First-principles data

[r2SCAN+rVV10] P63/mmc Er(10-10) on I4/mmm Ba2ZrS4(001), fit 2: shortest distance across = 2.62 Å, interface dipole = 1.30 eV
[r2SCAN+rVV10 with HSE06 band edges] orthorhombic Cu₃AsS₄ (010) on cubic Cs₂TeCl₆ (111): valence offset (film less substrate) = 1.64 eV, conduction offset (film less substrate) = -0.58 eV
[r2SCAN] Cu₂Ni₅Ta (space group No. 139): interband ε2 (3 eV) = 15, interband ε2 (5 eV) = 8.1
[r2SCAN] Nb₄Ta₂Ti (space group No. 12): formation energy = 0.0 eV/atom
[r2SCAN] PtNi₇Si₈ (space group No. 2): elastic constant (C24) = 0.7 GPa, elastic constant (C25) = 0.8 GPa, elastic constant (C26) = 5.0 GPa, elastic constant (C34) = -1.5 GPa, elastic constant (C35) = 0.6 GPa, elastic constant (C36) = 10.7 GPa
[r2SCAN] Ba(O2)2 (space group P21/c) (remark: without LO-TO splitting): highest zone-center phonon = 1234 cm-1
[r2SCAN] (113)-oriented SnInCr₂Ti₄ surface (space group No. 115): work function = 4.0 eV
[HSE06+BSE] C2H12Ga2N2 (space group P21/c), +1.5% shear strain between [001] and [010]: binding energy of the lowest direct exciton = 1.275 eV, energy of the lowest bright exciton = 4.969 eV, refractive index at 589 nm with excitons = 1.832
[r2SCAN+U] Fe2(HPO3)3 (space group P63/m), at 600 K: median speed (heat carriers) = 2.7 km/s
[PBEsol] MnPt6In (space group P4/mmm): reflectance at 589 nm = 62.49 %, refractive index at 589 nm = 3.874, extinction coefficient at 589 nm = 4.191, refractive index at 193 nm = 1.797, extinction coefficient at 193 nm = 1.729
[r2SCAN] Au₃Y₂Si₂ (space group No. 12): mean Bader basin volume (Y) = 15.2 Å³, mean Bader basin volume (Au) = 23.2 Å³, mean Bader basin volume (Si) = 17.5 Å³
[r2SCAN] Ni₄VTi₅ (space group No. 51): log moment slope with log volume = 1.99, hydrostatic bulk modulus = 152 GPa
[r2SCAN] Rh₂LaSi₂ (space group No. 139): vibrational free energy (50 K) = 39 meV/atom, vibrational free energy (100 K) = 36 meV/atom, vibrational free energy (200 K) = 21 meV/atom, vibrational free energy (298 K) = -4 meV/atom, vibrational free energy (600 K) = -122 meV/atom, vibrational free energy (1000 K) = -338 meV/atom
[MS-B86bl] Cu₄ZrYSi₄ (space group No. 123): density of states within about 0.4 eV of the Fermi level = 0.211 states/eV per atom
[r2SCAN+rVV10] SrBaAsBr (space group No. 160): hole mass (in the ab plane) = 2.6 m_e, hole mass (along c) = 6.0 m_e
[r2SCAN] HfSiO₄ (space group No. 216), +1.2% uniaxial strain along [110] (remark: without LO-TO splitting): highest zone-center phonon = 1081 cm-1 [measured: unstrained HfSiO4 (I41/amd): highest zone-centre phonon = 1022 cm⁻¹ (powder, Raman spectroscopy)]